Simulation summary

| crystal | space group | system | theory | remark | result | experimental value |
|---|---|---|---|---|---|---|
| Bi4Ni3Se3 | R-3m | - | DFT (r2SCAN) | - | magnetization M 0.00 μB/atom | - |
| SnSSe | - | 2D sheet | PBE0@PBE | doubtful | conduction band minimum below the vacuum level 4.82 eV | - |
| Nb2ZrCN2 | I4/mmm, tetragonal | - | RPBE | - | DOS near EF (about ±0.2 eV) 0.395 states/eV per atom | - |
| rock-salt SrSe | Fm-3m, cubic | - | DFT (PBE) | - | polycrystalline P-wave velocity 4.179 km s⁻¹; transverse elastic wave velocity in the polycrystal 2.474 km s⁻¹; Debye temperature from elastic constants 259.2 K | - |
| intermetallic SrPtGa3 | Cmcm, orthorhombic | - | DFT (r2SCAN) | - | density ρ 8.12 g/cm3; ΔE vs. competing phases -31 meV/atom; E_coh 3.96 eV atom⁻¹; electronic DOS g(EF) 0.26 per eV per atom | - |
| marcasite-type RuAs2(100) slab | Pnnm, orthorhombic | film 13.6 angstroms in thickness | DFT (PBEsol) | - | surface energy γ 2.29 J m-2 | - |
| CuNa2IO6 | P21/c, monoclinic | - | DFT (r2SCAN) | - | ΔHf -0.87 eV atom⁻¹ | - |
| SrCaGd2O5 (strontium calcium gadolinium oxide) | Cmcm, orthorhombic | - | DFT (PBE) | - | density ρ 6.22 g/cm3; E_coh 6.10 eV atom⁻¹ | - |
| ArFe2F6 | Fd-3m, cubic | - | r²SCAN+rVV10 | - | magnetization M 0.00 μB/atom | - |
| LuNiIrB (lutetium nickel iridium boride) | P1, triclinic | - | r²SCAN, from the Fermi surface | - | average Drude plasma frequency 2.17 eV | - |
| intermetallic ScMnCo4 | F-43m, cubic | - | DFT (r2SCAN) | - | largest atom-resolved magnetic moment 3.84 μB; saturation magnetic polarisation Js 1.48 T; magnitude of the spin polarization at the Fermi level 77 %; energetic preference for ferromagnetism over the lowest-lying alternative ordering 120.7 meV per magnetic atom | - |
| wurtzite InN | P63mc | - | DFT (PBE) | without LO-TO splitting | highest phonon wavenumber at q = 0 (without LO–TO splitting) 539 1/cm | InN (F-43m): highest zone-centre phonon 457 cm⁻¹ (film, Raman scattering) |
| Ba2Mn2BiSb3 (barium manganese bismuth antimonide) | Imm2, orthorhombic | - | r²SCAN+rVV10 | - | density ρ 6.40 g/cm3; E_coh 3.59 eV atom⁻¹ | - |
| SnGa3Ca3Ge2H3 | R3, rhombohedral | - | DFT (PBEsol) | doubtful | mean electronic dielectric constant ε∞ 17.65; zero-frequency electronic refractive index (directional average) 4.201 | - |
| ScLuTeO6 | P312, trigonal | - | hybrid DFT (HSE06) | - | calculated band gap 4.88 eV | - |
| NiSi3P4 | I-42m, tetragonal | ε_biax = +2% in the (001) plane, all other strains zero | SevenNet-0 (machine-learned potential) | - | strain energy 7.440 meV/atom; mean in-plane stress (negative in compression) 3.248 GPa | - |
| CsSbF6 | R-3, rhombohedral | - | DFT (r2SCAN) | - | density ρ 4.23 g/cm3; ΔE vs. competing phases -99 meV/atom; E_coh 3.86 eV atom⁻¹ | - |
| orthorhombic antiperovskite Ca3SiO | Pnma, orthorhombic | - | DFT (r2SCAN) | - | calculated band gap 0.33 eV | band gap 0.87 eV (powder, diffuse reflectance) |
| TaNbB4 | Cmcm | - | DFT (r2SCAN) | - | density ρ 9.57 g/cm3; ΔE vs. competing phases 31 meV/atom; E_coh 7.25 eV atom⁻¹; electronic DOS g(EF) 0.34 per eV per atom | - |
| Al2PAs | R3m | - | PET-OMAD-S (machine-learned potential) | without LO-TO splitting | highest phonon wavenumber at q = 0 (without LO–TO splitting) 437 1/cm | - |
| RbNdTe2 (rubidium neodymium telluride) | R-3m, rhombohedral | - | r²SCAN+rVV10 | - | ΔHf -1.67 eV atom⁻¹ | - |
| rock-salt CaO | Fm-3m | at 16 GPa | GW (G0W0 from PBE) | - | calculated min. direct gap 6.250 eV | CaO (NaCl structure, Fm-3m) at ambient pressure: smallest direct gap 6.88 eV (2 K, at X) |
| intermetallic V2MnFe | P4/mmm, tetragonal | - | DFT (r2SCAN) | doubtful | DOS near EF (about ±0.4 eV) 0.533 states/eV per atom; spin polarization ratio near the Fermi energy 25.96 %; largest local spin magnetic moment μ_spin 2.962 μB | - |
| Ta2O5 (tantalum oxide) | I41/amd, tetragonal | - | DFT (r2SCAN) | - | ΔHf -3.09 eV atom⁻¹ | Ta2O5 (phase not stated): formation enthalpy -2090.9 kJ/mol (298 K) |
| HfMoSb4 (hafnium molybdenum antimonide) | Cm, monoclinic | - | DFT (r2SCAN) | - | calculated band gap 0.00 eV | - |
| InGeBr3 | R-3, rhombohedral | - | the Bethe-Salpeter equation (on r²SCAN's bands) | - | Eb^BSE (lowest singlet exciton) 0.518 eV; E(first bright exciton) − E(S1) 0.000 meV; total oscillator strength per unit volume of the lowest-energy bright exciton 3.78 per nm³; oscillator strength f of the lowest-energy bright exciton, maximized over light polarization 11.3 per nm³; singlet–triplet exchange splitting of the lowest exciton 514.7 meV | - |
| NiMnCrO4 | C2/c | - | r²SCAN+U | - | average volume per atom 10.5 Å^3/atom | - |
| CaMg2Sb2 | P-3m1 | -0.5% biaxial strain in the (0001) plane | PET-OMat-S (machine-learned potential) | - | lattice thermal conductivity (κxx + κyy + κzz)/3 at 300 K 4.452 W/m-K; κ_lat ⊥ c at 300 K 4.480 W/m-K; lattice thermal conductivity in the c direction at 300 K 4.395 W/m-K; isotropic average of the lattice thermal conductivity tensor at 300 K in the absence of isotopic disorder 4.495 W/m-K | unstrained CaMg2Sb2 (P-3m1): thermal conductivity 4.55 W/(m K) (polycrystal, 295 K, laser flash) |
| SrCdSnO4 (strontium cadmium tin oxide) | P2/m, monoclinic | - | hybrid DFT (HSE06) | - | calculated band gap 3.15 eV | - |
| BiGaO3 (bismuth gallium oxide) | Pm, monoclinic | - | DFT (r2SCAN) | - | density ρ 8.33 g/cm3; E_coh 4.40 eV atom⁻¹ | - |
| Tl2TeO3 | Cm, monoclinic | - | DFT (r2SCAN) | - | density ρ 7.69 g/cm3; ΔE vs. competing phases 56 meV/atom; E_coh 3.43 eV atom⁻¹ | - |
| intermetallic LiScPt | F-43m, cubic | - | DFT (PBE) | - | ΔHf -0.67 eV atom⁻¹ | - |